Calculations on hexagonal MoS2 (No. 194) with HSE06+SOC yield an intrinsic a-axis conductivity per unit relaxation time (σa/τ) at T = 900 K of 0.00027 ×10¹⁸ per Ω m s.
Calculations on monoclinic MgZnTe2 (No. 8) with r²SCAN+rVV10 yield a vibrational contribution to the free energy at 50 K of 25 meV atom⁻¹, a vibrational contribution to the free energy at 100 K of 19 meV atom⁻¹, a vibrational contribution to the free energy at 298 K of -42 meV atom⁻¹, a vibrational contribution to the free energy at 600 K of -195 meV atom⁻¹ and a vibrational contribution to the free energy at 1000 K of -459 meV atom⁻¹.
Calculations on monoclinic Cs2SiSe2S (No. 12) with r²SCAN+rVV10 yield a hole effective mass along b of 2.3 mₑ, a m* of holes at 13° from the c-axis of 4.5 mₑ and a m* of holes at 13° from the normal to (100) of 4.8 mₑ.
With PET-OMat-S+D3(BJ) (machine-learned potential), we obtain for monoclinic SnGe2SSe5 (No. 8) (ε_biax = +2.4% in the (001) plane) (remark: doubtful: it relaxed to a cell whose proportions differ from the given one's by over 8%) a strain energy of 9.121 meV atom⁻¹ and a half-trace of the in-plane stress tensor (compression negative) of 2.045 GPa.
With DFT-r2SCAN, we obtain for KY(CN2)2 (Pbcn) a Vzz at the K nucleus of 1.96 ×10²¹ V/m², an EFG asymmetry parameter η at the K site of 0.91, a size of the K NMR quadrupolar coupling CQ of 2.86 MHz, a highest zero-field quadrupole resonance frequency of the K nuclei of 1.62 MHz, a Vzz at the Y nucleus of 2.53 ×10²¹ V/m² and an EFG asymmetry parameter η at the Y site of 0.20.
With DFT-r2SCAN, we obtain for monoclinic PtSnSb (No. 10) a C11 of 121 GPa, a C12 of 82.2 GPa, a C13 of 97.4 GPa, a C22 of 114 GPa, a C23 of 81.5 GPa and a C33 of 187 GPa.
With DFT-r2SCAN, we obtain for tetragonal Ti6CuGa (No. 123) a C11 of 167 GPa, a C12 of 85.1 GPa, a C13 of 90.2 GPa, a C33 of 168 GPa, a C44 of 65.2 GPa and a C66 of 73.1 GPa.
With DFT-r2SCAN, we obtain for orthorhombic Rb2LiAsO4 (No. 36) an isochoric specific heat capacity (298 K) of 0.495 kJ/(kg K).
Calculations on rhombohedral NiPt (No. 166) with r²SCAN+SOC yield a magnetic polarization J (spin only) of 0.48 T. In the lab, NiPt (disordered, Fm-3m) shows a saturation moment per atom of 0.25 μB (disordered, vibrating sample magnetometer).
With r²SCAN+rVV10, we obtain for the P6/mmm LaGa2(0001)/P6_3mc BeO(10-10) interface (remark: this method failed a lab check: work of separation) a work of separation (WoS) of 0.933 J/m².
Calculations on the P4_2/mnm MoO2(101)/I4/mcm CuAl2(110) interface with r²SCAN+rVV10 yield a work of separation (WoS) of 2.33 J/m² and a shortest nearest-neighbour distance across the interface of 1.79 angstrom.
With HLE17, we obtain for CaY2O4 (Cmcm) a computed minimum direct energy gap of 3.987 eV.
Calculations on the (101) surface plane of orthorhombic V2C (No. 62) (top layer V, then V and V) with DFT-r2SCAN yield an out-of-plane displacement of outer vanadium atoms (positive away from the slab centre) of -0.12 angstrom.
With r²SCAN+SOC, we obtain for TiP-type HfAs (No. 194) (remark: The undoped crystal's own electrons and holes change the coefficient by 10 μV/K or more up to 10²¹ per cm³ at 300 K, up to 10²¹ at 600 K and up to 10²¹ at 900 K, and the second set's often at heavier doping and lower temperature too. Those values, of which some even have their sign reversed, hang on the overlap, and on giving electrons and holes the same relaxation time. r2SCAN can close a real gap. HSE06 gives these bands no gap) a Seebeck coefficient α at 300 K without doping of -18 μV/K, a Seebeck coefficient α at 600 K without doping of -25 μV/K and a Seebeck coefficient α at 900 K without doping of -26 μV/K.
Calculations on Sr3Ir4Zn4 (I-43m) with DFT-r2SCAN yield a spectral reflectance R(λ) at 450 nm of 52 %, a spectral reflectance R(λ) at 550 nm of 65 %, a spectral reflectance R(λ) at 633 nm of 66 % and a spectral reflectance R(λ) at 650 nm of 66 %.
With r²SCAN+SOC, we obtain for Ba2GeBr6 (P21/c) a valence-band spin splitting of 0.00 meV, a spin-splitting parameter α of the valence band of 0.00 eV Å, a spin-orbit-induced spin splitting in the conduction band of 0.00 meV and a spin-splitting parameter α of the conduction band of 0.00 eV Å.
Calculations on monoclinic KAgZn3SO3 (No. 8) with DFT-PBEsol yield an enthalpy of formation of -1.01 eV atom⁻¹.
With r²SCAN+rVV10 with HSE06 band edges, we obtain for the La2O3(0001)/CuAu(101) interface a Schottky barrier to the conduction band of 2.68 eV.
With HSE06+SOC, we obtain for the SiGe (Ge fraction 0.75)/Si interface on Si0.5Ge0.5(001) a conduction-band offset (Si minus Si0.25Ge0.75) of -0.582 eV, a valence-band offset (Si0.25Ge0.75 minus Si) of 0.527 eV, a computed bandgap of Si0.25Ge0.75 of 0.848 eV and a computed bandgap of Si of 0.793 eV.
Calculations on SmBi2O4Cl (P4/mmm) (at 600 K) with DFT-r2SCAN yield a phonon thermal conductivity of 3.0 W/m·K, a lattice thermal conductivity κl in the absence of isotopic disorder of 3.0 W/m·K, a lattice thermal conductivity κL for 100 nm grains of 2.6 W/m·K, a lattice component of thermal diffusivity of 1.3 mm²/s, a volumetric specific heat at constant volume of 2.31 MJ/(m³ K) and an anharmonic phonon line width in % of frequency (heat-capacity-weighted average) of 6.9.
With r²SCAN+rVV10, we obtain for CdI2-type MgI2 a sliding barrier ΔE_slide of 1.06 meV Å⁻² and a sliding barrier ΔE_slide (larger value if there are two inequivalent gaps) of 1.06 meV Å⁻².
With DFT-HSE06, we obtain for O on C's site next to O on C's site in 4H-SiC (P63mc) a spin magnetic moment in the +2 charge state of 0 μB, a spin magnetic moment in the 0 charge state of 0 μB and a spin magnetic moment in the -1 charge state of 1 μB.
With DFT-r2SCAN, we obtain for PdPt8Cu2 (C2/m) a bare intraband plasma frequency ħω_p of 3.63 eV, a minimum unscreened ħω_p over polarizations of 3.46 eV, a −Re(ε)/Im(ε) at a wavelength of 633 nm of 0.91, an opaque-surface solar absorptance α_sol of 23 %, a luminous transmittance of a 10 nm thick film of 18 % and a hyperbolic window width of 0.00 eV.
Calculations on α-K3NiO2 with DFT-r2SCAN yield an enthalpy of formation of -1.17 eV atom⁻¹.
With r²SCAN+rVV10, we obtain for CaHfSb2 (R-3m) a Vzz at the Ca nucleus of 0.24 ×10²¹ V/m², an EFG asymmetry parameter η at the Ca site of 0.00, a size of the Ca NMR quadrupolar coupling CQ of 0.233 MHz, a highest zero-field quadrupole resonance frequency of the Ca nuclei of 0.050 MHz, a Vzz at the Hf nucleus of -6.37 ×10²¹ V/m² and an EFG asymmetry parameter η at the Hf site of 0.00.
Calculations on Ti2OF5 (Imm2) with DFT-HSE06 yield a maximum local spin moment of 0.381 μB.
Calculations on Cs3HSe2O8 (C2/c) with DFT-r2SCAN yield an E(VB) − E(VB−1) of 0.00 eV.
Calculations on monoclinic LiFeF4 (No. 15) with r²SCAN+U yield a bulk modulus K of 39 GPa.
With r²SCAN+U+rVV10, we obtain for triclinic Tl2Ni(H2P2O7)2·2H2O (No. 2) (remark: without LO-TO splitting) a highest Γ-point phonon frequency of 3397 1/cm.
Calculations on tetragonal K2Te (No. 129) with PET-OMAD-S (machine-learned potential) yield a volume of 40.6 Å³/atom. As measured, K2Te (Fm-3m) has a volume of 46.50 Å³/atom (diffraction).
With r²SCAN+rVV10, we obtain for the Fm-3m Mg2Ge(111)/P4mm BaTiO3(210) interface a work of separation (WoS) of 1.24 J/m², a shortest nearest-neighbour distance across the interface of 2.00 angstrom and an interfacial dipole shift of 0.301 eV.
Calculations on Cs3CaCr2Br9 (P-3m1) with DFT-HSE06 yield a computed Eg (direct) of 1.51 eV.